Calculations on marcasite-type ruthenium diarsenide (space group Pnnm) (+2% biaxial strain parallel to (001)) with LAK yield a computed lowest direct bandgap of 1.096 eV.
In the lab, BP (F-43m) shows a smallest direct gap of 4.25 eV (film, photo- and electroreflectance). Calculations on zinc-blende BP (space group F-43m) (at 5 GPa) with GW (G₀W₀@PBE) yield a computed lowest direct bandgap of 4.381 eV.
Calculations on Ge$_{2}$As$_{2}$Te$_{5}$ (space group P$\bar{3}$m1) (+0.75% uniaxial deformation along [11$\bar{2}$0]) with HSE06@PBE (remark: doubtful: the k-points may have missed a band edge, or a crossing of bands) yield a computed lowest direct bandgap of 0.562 eV.
Calculations on cubic perovskite potassium trifluorozincate (pressure: 6 GPa) with PBE0@PBE yield a computed lowest direct bandgap of 9.250 eV.
Calculations on CdPbO$_{3}$ (space group R$\bar{3}$c) with HSE06 yield a computed lowest direct bandgap of 0.451 eV.
Calculations on Li3Te4TaO12 (space group P1) (-0.75% biaxial strain in the (001) plane) with HSE06@PBE yield a computed lowest direct bandgap of 4.370 eV.
Calculations on ordered Ga$_{0.5}$Al$_{0.5}$Sb (space group P$\bar{4}$m2) with SCAN yield a computed lowest direct bandgap of 0.635 eV.
With PBE, we obtain for Cd2ZnSeTe2 (space group Imm2) a computed lowest direct bandgap of 0.523 eV.
Measurements on SrHfO3 (Pnma) find a band gap of 6.1 eV (film, spectroscopic ellipsometry). With HSE06, we obtain for strontium hafnate (space group R3m) a computed lowest direct bandgap of 5.725 eV.
In the lab, unstrained ZnS (sphalerite, F-43m) shows a band gap of 3.6 eV. Calculations on zinc-blende ZnS (space group F$\bar{4}$3m) (+2% biaxial strain parallel to (001)) with GW (G₀W₀@PBE) yield a computed lowest direct bandgap of 3.215 eV.
When unstrained AlP (zincblende, F-43m) is measured, the smallest direct gap is 3.62 eV (300 K, excitonic gap, photoluminescence). Calculations on B3 aluminium phosphide (biaxially strained by +1% in the (001) plane, cell otherwise fixed) with GW (G₀W₀@PBE) yield a computed lowest direct bandgap of 3.955 eV.
With HSE06@PBE, we obtain for AlBNAs (space group R3m) a computed lowest direct bandgap of 1.390 eV.
Measurements on Mg3As2 (cubic, Ia-3) find a band gap of 2.6 eV. With GW (G₀W₀@PBE), we obtain for beta-magnesium arsenide (space group P$\bar{3}$m1) a computed lowest direct bandgap of 1.506 eV.
When ZnO (F-43m) is measured, the band gap is 3.27 eV (zinc blende). Calculations on ZnO (space group F-43m) with PBEsol yield a computed lowest direct bandgap of 0.617 eV.
Measurements on unstrained CaS (Fm-3m) find a smallest direct gap of 5.3 eV. Calculations on rock-salt CaS (space group Fm-3m) (+0.8% biaxial strain in the (001) plane) with GW (G₀W₀@PBE) yield a computed lowest direct bandgap of 4.978 eV.
In experiments on MgGeN2 (Pna21), the band gap is 4.28 eV (film, optical transmittance). With r2SCAN, we obtain for magnesium germanium nitride (space group P3m1) (-3% biaxial strain parallel to (0001)) a computed lowest direct bandgap of 0.894 eV.
As measured, PtS (P42/mmc) has an optical gap of 0.8 eV (tetragonal, B17, polycrystal). Calculations on PtS (space group P42/mmc) with SCAN yield a computed lowest direct bandgap of 0.899 eV.
In experiments on AlN (2H, P63mc) at ambient pressure, the band gap is 6.2 eV (300 K). Calculations on wurtzite aluminum nitride (space group P6$_{3}$mc) (pressure: 6 GPa) with HSE06+D3(BJ) yield a computed lowest direct bandgap of 5.802 eV.
Experiment gives AgInS2 (I-42d) a band gap of 1.9 eV (chalcopyrite, direct, at unspecified low temperature, electroreflectance). Calculations on chalcopyrite AIS with PBEsol yield a computed lowest direct bandgap of 0.268 eV.
In the lab, unstrained GaAs (F-43m) shows a band gap of 1.4 eV (300 K). With WC, we obtain for zinc-blende gallium(III) arsenide (space group F$\bar{4}$3m) (+2.4% uniaxial deformation along [110]) a computed lowest direct bandgap of 0.204 eV.
Calculations on antifluorite sodium selenide (space group Fm$\bar{3}$m) (biaxially strained by +2% in the (110) plane, cell otherwise fixed) with r2SCAN yield a computed lowest direct bandgap of 2.509 eV.
When SiC (3C, F-43m) at ambient pressure is measured, the smallest direct gap is 6.0 eV (298 K). Calculations on 3C-SiC (space group F-43m) (at 2 GPa) with HSE06@PBE yield a computed lowest direct bandgap of 5.783 eV.
In the lab, CdSe (F-43m) shows a band gap of 1.7 eV (zincblende, 300 K). Calculations on zinc-blende cadmium selenide (space group F$\bar{4}$3m) with r2SCAN yield a computed lowest direct bandgap of 1.024 eV.
Calculations on YAlN$_{2}$ (space group P3m1) (+1.5% biaxial strain parallel to (0001)) with LDA yield a computed lowest direct bandgap of 2.263 eV.